Calculated properties

FeAmO₃ (Pnma, #62) by HSE06 → maximum absolute local magnetic moment on Am (atomic-sphere integration) 5.44 Bohr magnetons, maximum absolute local magnetic moment on Fe (atomic-sphere integration) 3.98 Bohr magnetons
AlSi₃C₃N (R3m, #160) by HSE06 → formation enthalpy -0.55 eV/atom
Au₃Cd (Pm3̄m, #221) by r2SCAN → bandgap calculated with spin–orbit coupling (SOC) 0.00 eV
Cr₂Ti₃Sn(PO₄)₆ (P1, #1), Mössbauer signal from 119Sn nuclei by r2SCAN → Sn isomer shift δ (vs. CaSnO₃ or SnO₂) -0.21 mm/s, quadrupole splitting (QS) at the Sn site 0.49 mm/s, V_zz at the Sn nucleus -5.68 ×10²¹ V/m², Sn-site field-gradient asymmetry parameter 0.49
two-layer LaBr₂ slab by r2SCAN+rVV10 → interfacial work of separation 0.193 J/m2, k_s 10.6 GPa/nm, vertical separation Δz from the lower layer's top atom to the upper layer's bottom atom 3.090 Å
Fe₆NiP₄ (P6̄m2, #187) by r2SCAN → Fe 3d PDOS at E_F (states/eV/Fe atom) 0.69, Ni 3d PDOS at E_F (states/eV/Ni atom) 0.54, P 3p PDOS at E_F (states/eV/P atom) 0.13
Zn0.1875Cd0.8125S/MgS0.25Se0.75 on GaAs(001) by HSE06+SOC → conduction band offset (MgS₀.₂₅Se₀.₇₅ relative to Zn₀.₁₈₇₅Cd₀.₈₁₂₅S) 1.179 eV, calculated bandgap of Zn₀.₁₈₇₅Cd₀.₈₁₂₅S 2.228 eV, calculated bandgap of MgS₀.₂₅Se₀.₇₅ 3.572 eV
GaN channel with an a-Hf₀.₆Zr₀.₄O₂ dielectric by r2SCAN with hybrid band edges (remark: a learned potential made the glass; this method failed a lab check: barrier for electrons) → CBO (Hf₀.₆Zr₀.₄O₂ relative to GaN) 1.455 eV
Zr₀.₇₅Hf₀.₂₅SiO₄ (I4₁/amd, #141), randomly mixed alloy by r2SCAN → mixing energy 0.1 meV per atom, interaction parameter Ω 0.004 eV per shared site, theoretical density 5.21 g/cm3, V/V_Vegard − 1 0.0 %
Zr₀.₅Ti₁.₅InN (P6₃/mmc, #194), randomly mixed alloy by r2SCAN → mixing energy 27.5 meV per atom, interaction parameter Ω 0.293 eV per shared site, theoretical density 6.75 g/cm3, V/V_Vegard − 1 0.6 %
C4H14N2O6P2Zn2 (P21/c) by r2SCAN+rVV10 → E_above_hull 64 meV per atom, cohesive energy per atom 4.21 eV/atom, theoretical density 2.39 g/cm3
Ca₆HfO₈ (Fm3̄m, #225) by r2SCAN → theoretical density 4.20 g/cm3, energy relative to competing phases 12 meV per atom, cohesive energy per atom 6.12 eV/atom
Hf3TiFe2 (Amm2) by PBEsol+SOC → N(E) within ~0.2 eV of E_F 1.182 states/eV per atom, largest atomic spin magnetic moment 0.394 Bohr magnetons, highest atom-resolved orbital moment m_L in absolute value 0.008 Bohr magnetons
MoP (Pnma) by r2SCAN → shear modulus G 120 GPa, E 301 GPa, Poisson's ratio (μ) 0.25, theoretical density 7.26 g/cm3, hydrostatic bulk modulus 197 GPa, universal elastic anisotropy (A_U) 0.44; vs expt.: MoP (WC-type hexagonal, P-6m2): bulk modulus = 213 GPa (powder, 300 K, high-pressure synchrotron XRD); MoP (hexagonal, P-6m2): density = 7.34 g/cm³ (298 K)
Sr₆Mn₃FeO₁₄ (Amm2, #38) by r2SCAN+U → minimum manganese–oxygen bond distance d_min 1.90 Å, minimum iron–oxygen bond distance d_min 1.92 Å, minimum strontium–oxygen bond distance d_min 2.49 Å
Ru2WGa (Fm-3m) by r2SCAN → mean Bader atomic volume of ruthenium 15.9 Å3, mean Bader atomic volume of tungsten 13.9 Å3, mean Bader atomic volume of gallium 11.2 Å3
Hf₄SnC₂Bi (P6̄m2, #187), Ga on the Sn site, 1-in-4 replacement by r2SCAN+SOC → N(E) within ~0.4 eV of E_F 0.376 states/eV per atom
InGa3N4 (Cm), In on Ga's site, site 2a at 0.75 0 0.09, in equilibrium with the phases into which the crystal would decompose by r2SCAN with HSE06 band edges → formation energy E_f of the defect with charge 0 for a Fermi level at the top of the valence band 0.05 eV
InAl₃As₄ (P4̄3m, #215) by r2SCAN → mean linear expansion coefficient α at 100 K 1.3 ppm/K, mean linear expansion coefficient α at 200 K 3.9 ppm/K, mean linear expansion coefficient α at 300 K 4.9 ppm/K, mean linear expansion coefficient α at 400 K 5.3 ppm/K, mean linear expansion coefficient α at 500 K 5.5 ppm/K, mean linear expansion coefficient α at 700 K 5.7 ppm/K
CaAu₆Sb₂ (C2/m, #12) by r2SCAN → bare plasma frequency ω_pl 4.17 eV, RMS Fermi velocity 6.83 ×10⁵ m/s, interconnect figure of merit ρλ 20.6 ×10⁻¹⁶ Ω m², minimum unscreened plasma frequency 3.46 eV, maximum plasma frequency 4.62 eV, figure of merit ρλ along the optimal transport axis 17.9 ×10⁻¹⁶ Ω m²
Mg₃HfPd₄ (P4/mmm, #123) by HSEsol → calculated band gap 0.00 eV
Li3NbO4 (I-43m), interstitial H, in the growth that favours it most by r2SCAN with HSE06 band edges (remark: further charges may be stable) → formation energy with the Fermi level at midgap 0.64 eV
Hf₂TiGeO₈ (P2/m, #10), La on the Hf site, 1-in-4 replacement by HSE06 (remark: doubtful: it includes the strain energy of another functional's geometry) → substitution energy E_sub 3.58 eV
YI₃ (yttrium triiodide), neutral I vacancy defect (2-fold site) in a sheet, 32-atom simulation cell by PBEsol → valence band maximum below the vacuum level 4.06 eV
Fd-3m ZnGa2O4(100) on Fm-3m PbSe(100) by r2SCAN+rVV10 → minimum atom–atom distance between film and substrate 2.25 Å
BaTi6O13 (P-1), electrons by HSE06+SOC (remark: The electrons are so heavy that they may hop rather than move in bands, which the calculation assumes) → thermopower at 600 K for a doping level of 1e+18 cm⁻³ -787 μV K⁻¹, thermopower at 600 K for a doping level of 1e+19 cm⁻³ -589 μV K⁻¹, thermopower at 600 K for a doping level of 1e+20 cm⁻³ -391 μV K⁻¹, thermopower at 600 K for a doping level of 1e+21 cm⁻³ -193 μV K⁻¹
PaHICl (R3m) by r2SCAN+rVV10 → I quadrupolar coupling magnitude 112 MHz, I NQR frequency ν_NQR (highest line) 33.6 MHz, V_zz at the Cl nucleus -0.96 ×10²¹ V/m², Cl-site field-gradient asymmetry parameter 0.00, Cl quadrupolar coupling magnitude 1.90 MHz, Cl NQR frequency ν_NQR (highest line) 0.949 MHz
CaMnNiP₂ (I4̄m2, #119) by r2SCAN → Fermi-level density of states 0.44 per eV per atom
In₃AlAs₄ (P4̄3m, #215), migration of the Al interstitial, ion charge: 3, path: the easiest by HSE06 on a learned potential's paths → migration energy 1.30 eV
CrB-type zirconium monosilicide by r2SCAN with the coupling to phonons → Sommerfeld coefficient γ (r2SCAN, SOC-corrected where applicable) 1.34 mJ/(mol K²)
Y₄Te₃S (R3̄m, #166) by r2SCAN+rVV10 → Y 4d orbital occupancy per atom 2.2, Te 5s orbital occupancy per atom 1.6, barycentre of the filled part of the Te 5s band referenced to the Fermi energy -12.89 eV, Te 5p orbital occupancy per atom 4.5, barycentre of the filled part of the Te 5p band referenced to the Fermi energy -4.55 eV, S 3p orbital occupancy per atom 4.6
RbYS2 (R-3m), holes by HSE06+SOC → maximum power factor divided by relaxation time at 300 K 8.9 ×10¹⁰ W/(m K² s), maximum power factor divided by relaxation time at 600 K 21 ×10¹⁰ W/(m K² s), maximum power factor divided by relaxation time at 900 K 40 ×10¹⁰ W/(m K² s)